Simulation summary

Q: What does r2SCAN give for Ca4(CN2)N2 (Pnma)?
A: The volume is 15.6 Å³/atom.

Q: What does LDA give for GaInPSb (Pmm2)?
A: The volume is 26.5 Å³/atom.

Q: What does r²SCAN+SOC give for LiYbSb (Pnma) (remark: The undoped crystal's own electrons and holes change the coefficient by 10 μV/K or more up to 10²¹ per cm³ at 300 K, up to 10²¹ at 600 K and up to 10²¹ at 900 K, and the second set's often at heavier doping and lower temperature too. Those values, of which some even have their sign reversed, hang on the overlap, and on giving electrons and holes the same relaxation time. r2SCAN can close a real gap; The holes are so heavy that they may hop rather than move in bands, which the calculation assumes)?
A: The a-axis Seebeck coefficient αa (undoped, T = 300 K) is -66 μV/K, the a-axis Seebeck coefficient αa (undoped, T = 600 K) is -79 μV/K, the a-axis Seebeck coefficient αa (undoped, T = 900 K) is -79 μV/K, the undoped thermopower at 300 K with ∇T along b is -88 μV/K, the undoped thermopower at 600 K with ∇T along b is -81 μV/K and the undoped thermopower at 900 K with ∇T along b is -73 μV/K.

Q: What does a photovoltaic cell's simulation (drift-diffusion, with HSE06's gap and AMSET on r²SCAN's bands) give for PdP2 (C2/c)?
A: The photovoltaic efficiency η under lamplight is 2.58 %, the PV cell fill factor in lamplight is 42 %, the short-circuit responsivity under the lamp spectrum is 478 mA/W and the Voc (lamp illumination) is 0.13 V.

Q: What does r2SCAN give for Al3Pd (Pnma)?
A: The interband contribution to ε2 at 0.5 eV is 45, the interband contribution to ε2 at 0.75 eV is 25, the interband contribution to ε2 at 1 eV is 17, the interband contribution to ε2 at 1.25 eV is 18, the interband contribution to ε2 at 1.5 eV is 25 and the interband contribution to ε2 at 2 eV is 27.

Q: What does r2SCAN give for ScCu3O3 (Pnna)?
A: The ρ_calc is 5.62 g/cm³, the energy relative to competing phases is 59 meV per atom and the E_coh per atom is 5.11 eV atom⁻¹.

Q: What does r2SCAN give for AlInTi4N2 (P-6m2)?
A: The computed bandgap is 0.00 eV.

Q: What does SevenNet-0 (machine-learned potential) give for LuSc3La2O9 (P3m1)?
A: The ΔEf is -3.40 eV atom⁻¹.

Task: estimate the r2SCAN result for Zn3Al9S16 (R3m).
Answer: occupation n_3d per Zn atom 10, centre of gravity of the occupied Zn 3d states with respect to the Fermi energy -9.28 eV, occupation n_3p per Al atom 1.6, occupation n_3p per S atom 4.8 and centre of gravity of the occupied S 3p states with respect to the Fermi energy -5.73 eV

Q: What does HSE06 give for Pb4SnS3Te2 (I4mm)?
A: The computed bandgap is 0.91 eV.

Task: estimate the r2SCAN result for PdNiV (Pmmn).
Answer: ΔEf -0.23 eV atom⁻¹

Q: What does r2SCAN give for GaSc4SiN2 (P-6m2)?
A: The ⟨q_Bader⟩(Sc) is 1.63 e, the ⟨q_Bader⟩(Ga) is -1.26 e, the ⟨q_Bader⟩(Si) is -1.31 e and the ⟨q_Bader⟩(N) is -1.98 e.

Q: What does HSE06+SOC give for holes in CaCl2·2H2O (Pbcn)?
A: The thermoelectric power (TEP) at 600 K with doping of 1e+18 per cubic centimetre is 820 μV/K, the thermoelectric power (TEP) at 600 K with doping of 1e+19 per cubic centimetre is 621 μV/K, the thermoelectric power (TEP) at 600 K with doping of 1e+20 per cubic centimetre is 423 μV/K and the thermoelectric power (TEP) at 600 K with doping of 1e+21 per cubic centimetre is 221 μV/K.

Task: estimate the r2SCAN result for Pt6FeLi (Fm-3m).
Answer: volume magnetization μ0M 0.44 T and Fermi-level spin polarization 8 %

Q: What does r2SCAN give for Sc4GeS3 (Pnnm)?
A: The shear elastic modulus is 64 GPa and the Young's modulus (Y) is 158 GPa.

Task: estimate the r2SCAN result for In2MgS4 (Fd-3m).
Answer: average Mg vibrational frequency ωav 245 cm⁻¹, average In vibrational frequency ωav 118 cm⁻¹ and average S vibrational frequency ωav 241 cm⁻¹

Q: What does r2SCAN give for AlPt2TiSr (I-4m2)?
A: The spectral reflectance R(λ) at 450 nm is 52 %, the spectral reflectance R(λ) at 550 nm is 51 %, the spectral reflectance R(λ) at 633 nm is 48 % and the spectral reflectance R(λ) at 650 nm is 49 %.

Task: estimate the PET-OMat-S (machine-learned potential) result for ordered Mg0.8Zn0.2O (I4/mmm).
Answer: lowest zone-centre optic mode frequency (negative when imaginary) 127.8 cm⁻¹, directionally averaged lattice thermal conductivity κL at 300 K 14.61 W/m·K, κph(300 K) perpendicular to the c axis 16.62 W/m·K and mean phonon thermal conductivity κph at 300 K, excluding phonon-isotope scattering 15.11 W/m·K

Q: What does r²SCAN+rVV10 give for non-crystalline Ge15S40Se16Te29 (remark: a learned potential made the glass; this method failed its lab check; its conductivities tend to be low)?
A: The harmonic (Allen-Feldman) thermal conductivity at 600 K is 0.141 W/m·K.

Experimentally, Tl2S (R3) has a band gap of 1.12 eV (anti-CdI2-type superstructure, optical absorption).
Q: What does an optimally tuned hybrid with spin-orbit coupling give for Tl2S (R3) (on the r2SCAN+rVV10 structure)?
A: The computed smallest direct gap is 1.34 eV.

Task: estimate the HSE06 result for KBiP2Se6 (P21).
Answer: computed bandgap 2.52 eV

Q: What does r²SCAN+rVV10 give for Na2BiSbSe4 (I-4m2)?
A: The computed smallest direct gap is 0.31 eV and the computed band-gap energy (incl. SOC) is 0.00 eV.

Q: What does r²SCAN+rVV10 give for AgCoTe4 (C2/m)?
A: The ΔEf is -0.08 eV atom⁻¹.

Q: What does r2SCAN give for NpRb3F8 (I4/mmm)?
A: The computed smallest direct gap is 0.90 eV and the computed band-gap energy (incl. SOC) is 0.86 eV.

Task: estimate the r2SCAN result for a neutral Sc vacancy defect in Heusler InNi2Sc (Sc-rich).
Answer: unrelaxed E_form 3.72 eV

Q: What does r²SCAN+SOC give for n-type conduction in YRbTe2 (P6_3/mmc)?
A: The thermoelectric power (TEP) at 300 K with doping of 1e+18 per cubic centimetre is -534 μV/K, the thermoelectric power (TEP) at 300 K with doping of 1e+19 per cubic centimetre is -338 μV/K, the thermoelectric power (TEP) at 300 K with doping of 1e+20 per cubic centimetre is -155 μV/K and the thermoelectric power (TEP) at 300 K with doping of 1e+21 per cubic centimetre is -45 μV/K.

Task: estimate the optB88-vdW result for GaWP (C2).
Answer: DOS near EF (about ±0.2 eV) 0.292 states/eV per atom

Task: estimate the r²SCAN+rVV10 result for AgTe3 (Im-3m) (remark: without LO-TO splitting).
Answer: maximum zone-center phonon frequency (no LO-TO splitting) 127 cm⁻¹

Task: estimate the r2SCAN result for Sr3Y2BiCu3FeO12 (Amm2).
Answer: site-averaged Fe spin moment (incl. induced contributions) 4.61 μ_B

Task: estimate the r2SCAN result for Pd2InGa (P21).
Answer: ΔEf -0.58 eV atom⁻¹

Q: What does PBEsol give for ScMgTlI2Br4 (C2)?
A: The volume is 34.2 Å³/atom.

Task: estimate the r²SCAN+rVV10 with HSE06 band edges result for substitutional S on the As site in Sr4As2O (I4/mmm) (in the growth that favours it most).
Answer: defect formation energy with EF halfway between the VBM and CBM 0.05 eV